DFT results

At the r2SCAN+U level, KBe2CrF8 (R-3) shows a Curie temperature of 0.71 K, a mean field temperature of 1.4 K, a Curie Weiss temperature of 1.4 K and a magnon bandwidth of 0.37 meV.
At the r2SCAN+rVV10 level, Cr2S2ICl (Pmm2) shows a Curie temperature of 169 K, a mean field temperature of 334 K, a Curie Weiss temperature of 332 K and a magnon bandwidth of 90 meV.
According to DFT (r2SCAN), KTl3Mn2Cl9 (P-3m1) has a Curie temperature of 197 K, a mean field temperature of 453 K and a Curie Weiss temperature of 453 K.
At the DFT (r2SCAN) level, SrGaF6 (R-3m) shows a Curie temperature of 93 K, a mean field temperature of 190 K, a Curie Weiss temperature of 190 K and a magnon bandwidth of 1140 meV.
At the r2SCAN+U level, CoPdF6 (R-3) shows a Curie temperature of 19 K, a mean field temperature of 22 K, a Curie Weiss temperature of 22 K, a magnon bandwidth of 6.5 meV, a spin wave stiffness of 27 meV Å² and an exchange stiffness of 0.33 pJ/m.
At the DFT (r2SCAN) level, Ag2Mg2F7 (Fd-3m) shows a Curie temperature of 127 K, a mean field temperature of 187 K, a Curie Weiss temperature of 187 K and a magnon bandwidth of 265 meV.
At the DFT (r2SCAN) level, NbP2Se6 (P1) shows a Curie temperature of 19 K, a mean field temperature of 25 K, a Curie Weiss temperature of 25 K, a magnon bandwidth of 20 meV, a spin wave stiffness of 94 meV Å² and an exchange stiffness of 0.16 pJ/m.
According to r2SCAN+U, CuSe3O9 (Cc) has a Curie temperature of 2.0 K, a mean field temperature of 3.5 K, a Curie Weiss temperature of 3.5 K, a magnon bandwidth of 3.6 meV, a spin wave stiffness of 6.7 meV Å² and an exchange stiffness of 0.01 pJ/m.
At the r2SCAN+U level, MnInWO6 (P42nm) shows a Curie temperature of 28 K, a mean field temperature of 44 K, a Curie Weiss temperature of 44 K, a magnon bandwidth of 14 meV, a spin wave stiffness of 15 meV Å² and an exchange stiffness of 0.23 pJ/m.
According to r2SCAN+U, V3O5F3 (Cc) has a Curie temperature of 38 K, a mean field temperature of 180 K, a Curie Weiss temperature of 130 K, a magnon bandwidth of 185 meV, a spin wave stiffness of 35 meV Å² and an exchange stiffness of 0.23 pJ/m.
Experiment gives Y3Fe5O12 (Ia-3d) a Curie temperature of 560 K (ferrimagnet). Experiment gives Y3Fe5O12 (amorphous) a Curie-Weiss temperature of -500 K (roller-quenched flakes, under 3% crystalline, magnetic susceptibility). According to DFT (r2SCAN), YIG (yttrium iron garnet) has a Curie temperature of 582 K, a mean field temperature of 921 K, a Curie Weiss temperature of -1040 K, a spin wave stiffness of 833 meV Å² and an exchange stiffness of 7.0 pJ/m.
At the DFT (r2SCAN) level, SrCaNi3 (P3m1) shows a Curie temperature of 100 K, a mean field temperature of 143 K, a Curie Weiss temperature of 142 K and a magnon bandwidth of 316 meV.
When CrSiTe3 (R-3) is measured, the Curie temperature is 33 K and the spin stiffness is 20 meV Å² (give or take 3, a mean over directions, at low temperatures, from magnetisation by Bloch's law, on single crystals). At the r2SCAN+rVV10 level, chromium silicon tritelluride (CrSiTe3) (R-3) shows a Curie temperature of 98 K, a mean field temperature of 166 K, a Curie Weiss temperature of 166 K, a magnon bandwidth of 57 meV, a spin wave stiffness of 86 meV Å² and an exchange stiffness of 0.74 pJ/m.
At the DFT (r2SCAN) level, TiCrMn (Imma) shows a Curie temperature of 585 K and a mean field temperature of 791 K.
At the DFT (r2SCAN) level, Sc3Co2Cu (P4/mmm) shows a Curie temperature of 591 K, a mean field temperature of 747 K and a Curie Weiss temperature of 747 K.
According to r2SCAN+U, La2CoIrO6 (P21/c) has a Curie temperature of 53 K, a mean field temperature of 74 K, a Curie Weiss temperature of 44 K, a magnon bandwidth of 55 meV, a spin wave stiffness of 53 meV Å² and an exchange stiffness of 0.68 pJ/m.